DFT results

Formula & Symmetry & Case & Theory & Computed smallest direct gap [eV] & lab value \\
\hline
rocksalt sodium fluoride & - & -1% [110] uniaxial strain & PBE+D3 & 6.219 & unstrained NaF (Fm-3m): band gap 11.5 eV (approximate) \\
cubic boron nitride & F$\bar{4}$3m, No. 216 & (111) biaxial strain, ε = -0.5% & GW (G0W0 from PBE) & 10.99 & BN (hexagonal (h-BN), P63/mmc): smallest direct gap 6.4 eV (film, 300 K, photocurrent spectroscopy) \\
marcasite-type ruthenium diarsenide & Pnnm, No. 58 & - & HSE06@PBE & 1.341 & - \\
indium nitride & - & at p = 1.5 GPa & HSEsol & 0.723 & InN (P63mc) at ambient pressure: band gap 0.7 eV (300 K, direct) \\
B1 scandium nitride & - & (001) biaxial strain, ε = +0.75% & r2SCAN & 1.294 & unstrained ScN (rock-salt, Fm-3m): smallest direct gap 2.1 eV \\
orthorhombic Mg$_3$Se$_2$S & Imm2, No. 44 & - & HSE06@PBE & 3.574 & - \\
GeSi2 & C2/m & - & LAK & 1.050 & - \\
trigonal ordered Sc$_{0.5}$Ga$_{0.5}$N & P3m1, No. 156 & - & HSE06 & 3.539 & - \\
trigonal Y$_2$GaAlN$_4$ & P3m1, No. 156 & at p = 3 GPa & GW (G0W0 from PBE) & 2.461 & - \\
zinc selenide & - & (111) biaxial strain, ε = -1% & AM05 & 1.322 & unstrained ZnSe (cubic, F-43m): band gap 2.8 eV \\
half-Heusler TiNiSi & - & +1.6% [111] uniaxial strain & GW (G0W0 from PBE) & 1.972 & - \\
tetragonal GaBP$_2$ & P$\bar{4}$m2, No. 115 & (001) biaxial strain, ε = +2% & PBEsol & 0.652 & - \\
cristobalite-type boron arsenate & - & - & HSE06@PBE & 6.888 & - \\
zinc-blende AlP & F-43m & -1.5% biaxial strain in the (001) plane & HSE06@PBE & 4.237 & unstrained AlP (F-43m): smallest direct gap 3.62 eV (experimental value from Madelung's handbook) \\
trigonal CaGaGeH & P3m1, No. 156 & - & WC & 0.819 & - \\
rhombohedral RbLuS$_2$ & R$\bar{3}$m, No. 166 & - & HSE06@PBE & 4.163 & - \\
rhombohedral B$_2$AsSb & R3m, No. 160 & -1.5% [0001] uniaxial strain & PBE0@PBE & 2.721 & - \\
rocksalt strontium sulfide & - & at p = 8 GPa & GW (G0W0 from PBE) & 3.993 & SrS (NaCl type, Fm-3m) at ambient pressure: smallest direct gap 4.83 eV (single crystal, 2 K, direct gap at X point) \\
rhombohedral zinc silicon nitride & R$\bar{3}$m, No. 166 & (11$\bar{2}$0) biaxial strain, ε = -2% & PBEsol & 2.893 & - \\
rocksalt magnesium sulfide & - & - & r2SCAN & 4.676 & - \\
fluorite-type strontium chloride & - & - & r2SCAN & 5.993 & band gap 7.5 eV \\
SnBiSbTe$_4$ & - & 2D slab, bilayer, 180° twist, Te on top of Sb & rev-vdW-DF2 & 0.477 & - \\
Ge3Si11 & R3m & +1% uniaxial strain along [0001] & PBEsol & 1.014 & - \\
AlGaN2 & P-4m2 & - & HSE06@PBE & 4.077 & - \\
trigonal AlBNP & P3m1, No. 156 & at p = 4 GPa & WC & 1.325 & - \\
wurtzite BP & P63mc & +0.8% biaxial strain in the (11-20) plane & PBE0@PBE & 4.177 & BP (F-43m): smallest direct gap 4.25 eV (film, photo- and electroreflectance) \\
rhombohedral antimony telluride & R$\bar{3}$m, No. 166 & (0001) in-plane biaxial strain of +2%, no out-of-plane cell relaxation & r2SCAN+D4 & 0.328 & - \\
zincblende Si$_{0.5}$Ge$_{0.5}$(110) surface & - & H-terminated 7.9 Å slab & HSE06@PBE & 1.865 & - \\
monoclinic LuTa$_3$O$_9$ & P2$_1$/m, No. 11 & - & PBEsol & 3.530 & - \\
tetragonal BInN$_2$ & I$\bar{4}$2d, No. 122 & - & PBEsol & 1.885 & - \\
zincblende zinc sulfide & F$\bar{4}$3m, No. 216 & at p = 10 GPa & HSE06@PBE & 3.930 & ZnS (β, F-43m) at ambient pressure: band gap 3.6 eV (0 K) \\
LiCoSe2 & R-3m & - & PBE & 0.659 & - \\